Ga4In3P3Sb4 in No. 160, under uniaxial strain of +0.75% in the [0001] direction by DFT (PBEsol) → volume per atom 27 Å³/atom
RhLiGeO4 in No. 74 by r2SCAN meta-GGA → volume per atom 10 Å³/atom
RuAlO4 in No. 65 by r2SCAN meta-GGA → volume per atom 10 Å³/atom
Ba2Cu in P-3m1 by r2SCAN+rVV10 → volume per atom 47 Å³/atom
InHfSc2 in No. 123 by MS0 → volume per atom 23 Å³/atom
CdPb4STe4 in No. 166, under uniaxial strain of +2% in the [1-100] direction by r2SCAN+rVV10 → volume per atom 31 Å³/atom
Ba2ZnAl in R3m by PET-OMAD-S (machine-learned potential) → volume per atom 40 Å³/atom
BaZn2P2 in P-3m1 by r2SCAN meta-GGA → volume per atom 22 Å³/atom; vs experimental value: BaZn2P2 (I4/mmm): volume = 21.37 Å³/atom (diffraction)